Computed values

Task: estimate the r2SCAN+rVV10 result for CrCl6 (Im-3m, cubic) (on the lattice of MoCl6).
Answer: maximum atom-resolved spin moment 1.481 μB

Task: estimate the MS2 result for TiBr2 (Fm-3m, cubic).
Answer: maximum atom-resolved spin moment 1.485 μB

Task: estimate the DFT-HSE06 result for V2SSeTe2 (P3m1, trigonal).
Answer: maximum atom-resolved spin moment 1.174 μB

Q: What does BLYP give for TaMnRuAl (F-43m, cubic)?
A: The maximum atom-resolved spin moment is 0.731 μB.

Q: What does DFT-PBEsol give for diaboleite (H4Pb2CuO4Cl2) (+2% biaxial strain in the (001) plane)?
A: The maximum atom-resolved spin moment is 0.607 μB, the total energy per atom referenced to zero strain is 2.963 meV atom⁻¹ and the mean in-plane normal stress in the tension-positive convention is 1.827 GPa.

Task: estimate the DFT-PBE result for CeRh2As2 (P4/nmm).
Answer: maximum atom-resolved spin moment 0.368 μB

Task: estimate the LAK result for Ba2LaRuO6 (P-1, triclinic).
Answer: maximum atom-resolved spin moment 2.111 μB
Experiment gives Ba2LaRuO6 (P-1) an ordered moment of 1.96 μB (powder, for Ru, neutron diffraction).

Q: What does B3LYP+D3(BJ)-ATM give for GdScO3 (P-3m1, trigonal) (4 + 4 superlattice)?
A: The maximum atom-resolved spin moment is 6.809 μB.

Q: What does PBE0 give for Li2CuMo2O8 (P-1, triclinic)?
A: The maximum atom-resolved spin moment is 0.754 μB.

Q: What does DFT-r2SCAN give for ordered MnS0.5Se0.5 (P4mm, tetragonal)?
A: The maximum atom-resolved spin moment is 3.836 μB.

Task: estimate the DFT-r2SCAN result for Li5FeSi2O8 (C2).
Answer: maximum atom-resolved spin moment 4.050 μB

Q: What does PBE+D3(BJ) give for VSn4S5Se5 (Cm, monoclinic)?
A: The maximum atom-resolved spin moment is 1.057 μB.

Task: estimate the PBE+D3(BJ) result for a 2D slab of NiClBr (two layers, turned 180°, Cl over Cl).
Answer: maximum atom-resolved spin moment 1.442 μB and interlayer binding energy Eb of the two sheets 0.231 J/m2